Computed values

With r2SCAN, we obtain for SnNbS2 (space group P63/mmc, No. 194) a bulk resistivity at room temperature of 34.0 micro-ohm cm.
Calculations on Na2Cu(OH)4 (space group Pna21, No. 33) with r2SCAN+U yield an energy above the convex hull of 0.0 meV/atom and a density of 2.98 g/cm3.
Calculations on TiCuZnSn (space group Pmmm) with r2SCAN yield an EFG tensor eigenvalue Vzz for Ti of -1.09 ×10²¹ V/m², a quadrupole asymmetry parameter for titanium of 0.41, a magnitude of the Ti quadrupole coupling constant of 6.51 MHz, a max. NQR freq. (Ti) of 1.37 MHz, an EFG tensor eigenvalue Vzz for Cu of 2.70 ×10²¹ V/m² and a quadrupole asymmetry parameter for copper of 0.46.
With r2SCAN, we obtain for Ca4InGe4 (space group C2/c, No. 15) a bulk modulus B0 of 51 GPa.
Calculations on ordered KBr0.25Cl0.75 (space group Cmmm, No. 65) with r2SCAN+rVV10 shifted to the HSE06 gap yield a long-wavelength refractive index of 1.56, a high-frequency dielectric constant ε∞ of 2.45, a real refractive index (589 nm) of 1.58, a Δn(λ → ∞) of 0.000, a birefringence Δn at 589 nm of 0.000 and an Abbe's number of 46.
With r2SCAN+U shifted to the HSE06 gap, we obtain for RbCoInF6 (space group C2/c, No. 15) a RI at 589 nm (almost normal to the bc plane) of 1.44, a refractive index along the b axis at 589 nm of 1.45 and a n (λ = 589 nm, E at 3° to c) of 1.46.
With HSE06, we obtain for ordered Sr0.8Ca0.2O (space group I4/m, No. 87) a theoretical lowest direct bandgap of 4.913 eV.
With r2SCAN, we obtain for a self-trapped electron in Ca2Sb2O7 (space group Imma) (remark: no self-trapped carrier was found) a self-trapping energy of 0.00 eV.
With r2SCAN+U+rVV10 shifted to the HSE06 gap, we obtain for CsCrCl3 (space group C2/c, No. 15) a long-wavelength refractive index of 1.73, a high-frequency dielectric constant ε∞ of 3.01, a real refractive index (589 nm) of 1.76, a Δn(λ → ∞) of 0.038, a birefringence Δn at 589 nm of 0.040 and an Abbe's number of 41.
Calculations on BaPd2P2 (space group I4/mmm, No. 139) (spin-orbit: if heavy) with r2SCAN yield a r2SCAN logarithmically averaged phonon energy ħω_log, with the spin-orbit coupling correction if any of 4.5 meV, an intrinsic London penetration depth from r²SCAN, with any correction for spin-orbit coupling of 69 nm, a coherence length ξ of the defect-free superconductor from r2SCAN, with any correction for spin-orbit interaction of 41 nm, a superconducting gap variation across the Fermi surface (r2SCAN, SOC-corrected where applicable) of 66 % and an electron–phonon coupling constant times mean square phonon energy (r2SCAN, including any spin–orbit correction) of 151 meV².
With TM, we obtain for Ca2PtPd (space group P4/mmm, No. 123) an average volume per atom of 20.8 Å^3/atom.
With r2SCAN+rVV10, we obtain for K4ThPu3Se8 (space group R-3m, No. 166) a magnetization of 0.38 T and a Fermi-level spin polarization of 100 %.
With r2SCAN+U+rVV10, we obtain for Ni2SbAsO6 (space group P-1, No. 2) a bulk modulus B0 of 130 GPa.
With r2SCAN, we obtain for Ti(SO4)2 (space group R3, No. 146) a phonon free energy at 50 K of 96 meV/atom, a phonon free energy at 100 K of 94 meV/atom, a phonon free energy at 200 K of 86 meV/atom, a phonon free energy at 298 K of 71 meV/atom, a phonon free energy at 600 K of -4 meV/atom and a phonon free energy at 1000 K of -153 meV/atom.
Calculations on C16H8S3 (space group P212121, No. 19) with LDA yield an average volume per atom of 10.3 Å^3/atom. When it is measured, the volume is 11.37 Å³/atom (173 K, diffraction).
With r2SCAN, we obtain for ThRu3B (space group Pm-3m, No. 221) a modulus of elasticity in shear of 113 GPa and a Young's modulus of 289 GPa.
With HSE06, we obtain for a randomly substituted solid solution of LaAs0.75V0.25O4 (space group P21/c, No. 14) a theoretical E_gap with SO coupling of 5.40 eV.
Calculations on conduction electrons in Hf2TiO6 (space group P42/mnm, No. 136) with HSE06 + SOC yield a (S²σ/τ)_max at T = 300 K of 35 ×10¹⁰ W/(m K² s), a (S²σ/τ)_max at T = 600 K of 43 ×10¹⁰ W/(m K² s) and a (S²σ/τ)_max at T = 900 K of 39 ×10¹⁰ W/(m K² s).
With r2SCAN+rVV10, we obtain for amorphous Si59Mg28Zr8Y5 oxynitride with 15% N (remark: a learned potential made the glass; this method failed its lab check; its conductivities tend to be low) a harmonic (Allen-Feldman) thermal conductivity at 600 K of 1.16 W/(m·K).
Calculations on Sc3Te (space group Cmcm, No. 63) with r2SCAN yield a bulk modulus B0 of 70 GPa.
With r2SCAN, we obtain for LaZrSbO6 (space group P312, No. 149) a me* (∥ ab) of 0.56 m₀ and an electron mass parallel to the c-axis of 0.82 m₀.
With r2SCAN+rVV10, we obtain for CdAt3 (space group C2) a theoretical direct gap Eg^dir of 1.72 eV, a theoretical E_gap with SO coupling of 0.84 eV and a theoretical Eg^dir (with SOC) of 0.97 eV.
With r2SCAN with HSE06 band edges, we obtain for Nb_Hf in La2Hf2O7 pyrochlore (remark: further charges may be stable) an unpaired-electron count n_unp at a net charge of +1 of 0.00, an unpaired-electron count n_unp at a net charge of 0 of 1 and an unpaired-electron count n_unp at a net charge of -2 of 1.
Calculations on LuVBi2 (space group C2/m, No. 12) with r2SCAN+rVV10 yield a formation energy of -0.43 eV atom⁻¹.
With r2SCAN, we obtain for Mg3MnN4 (space group Pmn21) a ħω_p of 0.81 eV, a r.m.s. Fermi speed of 0.87 ×10⁵ m/s, a product of electrical resistivity ρ and carrier mean free path λ of 74.1 ×10⁻¹⁶ Ω m², a smallest principal plasma frequency of 0.70 eV, a max. plasma freq. of 0.90 eV and a product of resistivity and electron mean free path along the most favourable axis of 59.0 ×10⁻¹⁶ Ω m².
With BEEF-vdW, we obtain for GaAl2As2Sb (space group Imm2, No. 44) (remark: doubtful) an orientationally averaged effective hole mass (harmonic average) of 0.153 m₀.
With MACE-MPA-0 (machine-learned potential), we obtain for ordered Hf0.5Ti0.5MoO4 (space group P2/m, No. 10) a min. optical phonon freq. at Γ (imag. as negative) of -204.4 cm-1.
Calculations on La2MnScSe5 (space group Cmc21, No. 36) with r2SCAN yield a 5d-projected electron count per La site in the occupied bands of 1.8, a 4f-projected electron count per La site in the occupied bands of 0.2, an occupied La 4f band center relative to the Fermi level of -3.01 eV, a 3d-projected electron count per Mn site in the occupied bands of 5.4, an occupied Mn 3d band center relative to the Fermi level of -4.19 eV and a 3d-projected electron count per Sc site in the occupied bands of 1.7.
With optB88-vdW, we obtain for CaCo2SiSb (space group I4mm, No. 107) (-1.2% biaxial strain parallel to (001)) a mean density of states in a window of roughly ±0.2 eV centred on EF of 0.558 states/eV per atom.
Calculations on Na2BiSbO4 (space group C2, No. 5) with r2SCAN+D3(BJ) yield an orientationally averaged effective hole mass (harmonic average) of 1.108 m₀.
With r2SCAN shifted to the HSE06 gap, we obtain for Rb3In3RuO8 (space group R-3m, No. 166) a no(589 nm) of 2.14 and a refractive index nc at 589 nm of 1.96.
Calculations on Cu2Cr3SbSe8 (space group R-3m, No. 166) (parallel spin alignment) with PBEsol yield a unit-cell parameter a of 7.279 Å, a lattice parameter c of 18.58 Å, a density of 6.056 g/cm3 and an average nearest-neighbor distance of 2.429 Å.